Computed values

Fe4NiAl3 (Cmmm) was studied in PBEsol+DMFT, where its electronic heat capacity coefficient γ equals 39.728 mJ/(mol K²).

Within r²SCAN, the Ca-La-Sn compound CaLa2Sn (P4/mmm, No. 123) is found to have an energy above hull of 82 meV/atom, a cohesive energy of 3.79 eV/atom, a states at Fermi level of 1.01 per eV per atom, an unenhanced Sommerfeld coefficient of 9.52 mJ/(mol K²), a density of 5.64 g/cm³ and a formation energy with spin-orbit coupling of -0.492 eV/atom.

lithium gold gallium germanide (Li2Au2GaGe) (P-6m2, No. 187) was studied in r²SCAN, where its energy above hull equals 6 meV/atom, its cohesive energy equals 3.22 eV/atom, its states at Fermi level equals 0.24 per eV per atom, its unenhanced Sommerfeld coefficient equals 3.48 mJ/(mol K²), its density equals 9.33 g/cm³ and its formation energy with spin-orbit coupling equals -0.442 eV/atom.

CaAgSn2Te4 (P2/m) was studied in r2SCAN+rVV10, where its energy above hull equals 66 meV/atom, its cohesive energy equals 3.38 eV/atom, its states at Fermi level equals 0.24 per eV per atom, its unenhanced Sommerfeld coefficient equals 4.56 mJ/(mol K²), its density equals 6.23 g/cm³ and its formation energy with spin-orbit coupling equals -0.581 eV/atom.

Within r²SCAN, lithium tantalum oxide (LiTa3O8) (P21/c, No. 14) is found to have a vibrational entropy (50 K) of 16 J/(mol K), a vibrational entropy (100 K) of 55 J/(mol K), a vibrational entropy (200 K) of 145 J/(mol K), a vibrational entropy (298 K) of 226 J/(mol K), a vibrational entropy (600 K) of 402 J/(mol K) and a vibrational entropy (1000 K) of 547 J/(mol K).

Ti2V4In3N3 (C2/c) was studied in r²SCAN, where its energy above hull equals 67 meV/atom, its cohesive energy equals 5.04 eV/atom, its states at Fermi level equals 0.35 per eV per atom, its unenhanced Sommerfeld coefficient equals 10.0 mJ/(mol K²) and its density equals 6.88 g/cm³.

yttrium gallium silicide (Y2GaSi2) (Immm, No. 71) was studied in r²SCAN, where its energy above hull equals 49 meV/atom, its cohesive energy equals 4.83 eV/atom, its states at Fermi level equals 0.45 per eV per atom, its unenhanced Sommerfeld coefficient equals 5.35 mJ/(mol K²) and its density equals 4.93 g/cm³.

Ca3NiGe3 (C2/m) was studied in r²SCAN, where its energy above hull equals 9 meV/atom, its cohesive energy equals 3.89 eV/atom, its states at Fermi level equals 0.35 per eV per atom, its unenhanced Sommerfeld coefficient equals 5.81 mJ/(mol K²) and its density equals 4.33 g/cm³.

RhB (P63/mmc) was studied in first-order quasi-harmonic phonons in HSE06 (with r2SCAN's k-mesh correction), where its mean linear thermal expansion at 300 K by HSE06 equals 7.6 10⁻⁶/K, its mean linear thermal expansion from 300 to 1000 K by HSE06 equals 8.9 10⁻⁶/K, its mean Grüneisen parameter at 300 K by HSE06 equals 2.06, its thermal pressure coefficient at 300 K by HSE06 equals 6.78 MPa/K, its Reuss bulk modulus at 300 K by HSE06 equals 291.8 GPa and its heat capacity at constant pressure at 300 K by HSE06 equals 40.4 J/(mol K).

Within PBEsol+DMFT, the Cr-Mo-Ru compound CrMo3Ru2 (R-3m, No. 166) (ε_biax = +2.4% in the (11-20) plane, all other strains zero) is found to have an electronic heat capacity coefficient γ of 10.302 mJ/(mol K²).

Within r²SCAN, Sc4SiTe (C2/c) is found to have an energy above hull of 120 meV/atom, a cohesive energy of 4.56 eV/atom, a states at Fermi level of 0.54 per eV per atom, an unenhanced Sommerfeld coefficient of 7.56 mJ/(mol K²), a density of 4.29 g/cm³ and a formation energy with spin-orbit coupling of -0.711 eV/atom.

MoIr (P4/mmm) was studied in PBEsol+DMFT, where its electronic heat capacity coefficient γ equals 2.568 mJ/(mol K²).

Within r²SCAN, titanium gallium silicide (Ti4GaSi7) (I-4m2, No. 119) is found to have an energy above hull of 0.0 meV/atom, a cohesive energy of 5.07 eV/atom, a states at Fermi level of 0.26 per eV per atom, an unenhanced Sommerfeld coefficient of 7.3 mJ/(mol K²) and a density of 4.41 g/cm³.

lanthanum silver antimonide (LaAgSb2) (P4/nmm, No. 129) was studied in PBEsol + spin-orbit coupling, where its electron phonon coupling lambda equals 0.31, its three lowest branches share of lambda equals 13 %, its superconducting temperature equals 0.00 K, its superconducting temperature anisotropic equals 0.18 K, its Sommerfeld coefficient with phonon enhancement equals 4.3 mJ/(K² mol of formula units) and its states of both spins at Fermi level equals 0.34 per eV per atom. When it is measured, the electron–phonon coupling constant is 0.34 (single crystal, by McMillan's formula, McMillan formula with onset Tc = 0.29 K), the superconducting temperature is 0.27 K (within the charge-density-wave state, by relaxation calorimetry, on a single crystal) and the Sommerfeld coefficient is 1.948 mJ/(mol K²) (within the charge-density-wave state, above 1 K, by relaxation calorimetry, on a single crystal).

Within r²SCAN, Au5InSi (P4/mmm) is found to have an energy above hull of 27 meV/atom, a cohesive energy of 3.52 eV/atom, a states at Fermi level of 0.29 per eV per atom, an unenhanced Sommerfeld coefficient of 4.83 mJ/(mol K²), a density of 14.75 g/cm³ and a formation energy with spin-orbit coupling of -0.074 eV/atom.

3R-MoSeS (R3m, No. 160) was studied in r2SCAN+rVV10, where its isochoric heat capacity (50 K) equals 10.5 J/(mol K), its isochoric heat capacity (100 K) equals 31.5 J/(mol K), its isochoric heat capacity (200 K) equals 56.7 J/(mol K), its isochoric heat capacity (298 K) equals 65.7 J/(mol K), its isochoric heat capacity (600 K) equals 72.3 J/(mol K) and its isochoric heat capacity (1000 K) equals 73.8 J/(mol K).